Computed values

| Compound | Space group | Case | Theory | Remark | Result | measured |
|---|---|---|---|---|---|---|
| ordered Ge₀.₅Si₀.₅C | P4̄m2, No. 115 | - | GGA-PBE | - | calculated band gap 1.49 eV | - |
| WHgPb₂O₆ | P1̄, No. 2 | - | r²SCAN | - | mean atomic volume 18.9 A^3/atom | - |
| NaN₃ | R3̄m, No. 166 | at p = 1.5 GPa | GGA-PBEsol | without LO-TO splitting | highest Γ-point phonon frequency 2273 cm-1 | - |
| MnNb2O6 | P42/mnm | +0.8% uniaxial strain along [110] | GGA-PBEsol | - | mean atomic volume 11.5 A^3/atom | unstrained MnNb2O6 (Pbcn): volume 11.73 Å³/atom (diffraction) |
| AuBaAs | P-6m2 | - | GGA-PBEsol | - | elastic stiffness coefficient c13 27.89 GPa; elastic stiffness coefficient c33 83.44 GPa; elastic stiffness coefficient c44 26.35 GPa; Poisson's ratio νH in the Hill approximation 0.271; speed of sound (longitudinal, polycrystalline) 3.474 km/s; vt (polycrystal) 1.947 km/s | - |
| C14 Be₂Fe | P6₃/mmc, No. 194 | - | GGA-PBE | - | heat of formation -0.28 eV atom⁻¹ | - |
| Hg₄Ag₅P₈Cl₅ | C2/m, No. 12 | - | HSE06 | - | calculated band gap 1.95 eV | - |
| LuZnPS | P63mc | - | r2SCAN with spin-orbit coupling | - | valence-band-edge spin splitting calculated with r²SCAN 0.000 meV; r2SCAN-calculated Rashba SOC parameter α of the VB edge 0.00 eV Å; CBM spin splitting (r2SCAN) 11 meV; r²SCAN conduction-band-edge Rashba constant 0.11 eV Å; proportion of conduction band edge spin polarization along one axis, r2SCAN meta-GGA 100 % | - |
| CoSiO₃ | C2/c, No. 15 | - | r2SCAN+U | - | theoretical density 4.11 g cm⁻³; decomposition energy (negative if stable) 13 meV atom⁻¹ | CoSiO3 (orthopyroxene, Pbca): density 4.222 g/cm³ |
| Ti₃FeTe₆ | P3̄1m, No. 162 | - | r²SCAN | - | mean atomic volume 25.5 A^3/atom | - |
| L12 Al₃Sc | Pm3̄m, No. 221 | - | r²SCAN | - | room-temperature resistivity 6.2 μΩ cm | - |
| zinc-blende SiC | - | (110)-oriented surface | r2SCAN+rVV10 | - | semilocal ionisation potential IP = E_vac − EV 6.24 eV; surface semi-local DFT electron affinity (EA) 4.56 eV | SiC (3C, F-43m): surface electron affinity 3.8 eV; SiC (cubic, F-43m): surface ionisation energy 7 eV (photoemission threshold) |
| Ti6TlPbN | P3m1 | - | LDA | - | theoretical density 8.44 g cm⁻³; DOS at EF 1.23 per eV per atom | - |
| DyTl4 | Cmmm | - | r²SCAN | - | heat of formation -0.19 eV atom⁻¹ | - |
| ordered Hf₀.₅Zr₀.₅N | P4/mmm, No. 123 | - | MACE-MPA-0 (machine-learned potential) | - | heat of formation -1.78 eV atom⁻¹ | - |
| 2H-WTe₂ | - | ultrathin sheet, 2L | LDA | - | cleavage energy 0.36 J m-2 | - |
| B2 AgY | - | - | PET-OMAD-S (machine-learned potential) | - | bulk modulus K 68 GPa | bulk modulus 70.1 GPa (single crystal, from measured single-crystal elastic constants) |
| Ca₃GeAs | Pm3̄m, No. 221 | - | GGA-PBE | - | Poisson's ratio νH in the Hill approximation 0.256; speed of sound (longitudinal, polycrystalline) 4.640 km/s; vt (polycrystal) 2.657 km/s; θD from the mean sound velocity 273.0 K | - |
| CuNaTe | P6₃/mmc, No. 194 | - | r2SCAN+rVV10 | - | net magnetization 0.00 Bohr magnetons per atom | - |
| CoThI5Br | P1 | - | r2SCAN+U | - | theoretical density 4.96 g cm⁻³; decomposition energy (negative if stable) 27 meV atom⁻¹ | - |
| UBiBa₂O₆ | R3̄, No. 148 | - | r²SCAN | - | heat of formation -2.90 eV atom⁻¹ | - |
| Mn4Ni3Cu3Al2 | P-6m2 | - | r²SCAN | - | theoretical density 6.90 g cm⁻³; cohesive energy Ec 4.08 eV atom⁻¹; DOS at EF 0.51 per eV per atom | - |
| W(BO3)2 | P-3 | - | r2SCAN+rVV10 | - | static dielectric constant ε0 12.3 | - |
| VRb₃O₈ | I4̄2m, No. 121 | - | PBEsol+U | - | mean atomic volume 15.7 A^3/atom | - |
| K3Ni2F7 | I4/mmm | - | r2SCAN+U fit to orders, Monte Carlo | - | Néel temperature TN from a fit to the energies of magnetic orderings 121 K | - |
| ScInN2 | R-3m | +3.6% shear strain between [0001] and [1-100] | GGA-PBEsol | doubtful | directional harmonic mean hole mass ⟨1/mh*⟩⁻¹ 0.401 m₀ | - |
| wurtzite GaP | P6₃mc, No. 186 | - | PET-OMat-S+D3(BJ) (machine-learned potential) | - | κl,avg (300 K) 107.6 W/mK; lattice thermal conductivity perpendicular to the c axis at room temperature 111.8 W/mK; lattice thermal conductivity in the c direction at room temperature 99.13 W/mK; average κL at room temperature (isotopically pure) 119.0 W/mK | GaP (F-43m): thermal conductivity 0.8 W/(cm K), thermal conductivity 77 W/(m K) (300 K, handbook value); GaP (cubic, F-43m): thermal conductivity 75.2 W/(m K) (298 K) |
| Co₆TiTa | P6̄m2, No. 187 | - | GGA-PBEsol | - | lowest optical phonon frequency at Γ (imaginary shown as negative) 124.1 cm-1; phonon resistivity ρph perpendicular to c at room temperature 19.70 μΩ cm; phonon resistivity ρph parallel to c at room temperature 17.79 μΩ cm; total EPC strength λ 0.287; electron mean free path (EMFP) at room temperature 5.324 nm | - |
| CaF2 | Fm-3m | -1.5% biaxial strain in the (001) plane, other dimensions held | GW (G0W0@PBE) | - | calculated band gap 10.74 eV | unstrained CaF2 (Fm-3m): band gap 12.0 eV |
| W₇Ti | Im3̄m, No. 229 | - | r²SCAN | - | mean atomic volume 15.8 A^3/atom | - |
| fcc Cu | - | under biaxial strain of -2.4% in the (001) plane, other dimensions fixed | GGA-PBEsol | - | phonon resistivity ρph perpendicular to c at room temperature 1.470 μΩ cm; phonon resistivity ρph parallel to c at room temperature 1.465 μΩ cm; total EPC strength λ 0.108; electron mean free path (EMFP) at room temperature 44.58 nm | unstrained Cu (Fm-3m): resistivity 1.67 μΩ cm (pure copper), electron–phonon coupling constant 0.08 (femtosecond pump-probe reflectivity); unstrained Cu (fcc, Fm-3m): resistivity 1.7 μΩ cm (298 K) |
| NaZnNi2O4 | C2/m | compare: mixture | PBEsol against the same mixture | - | energy above the competing phase assemblage at the GGA-PBEsol level 43 meV atom⁻¹ | - |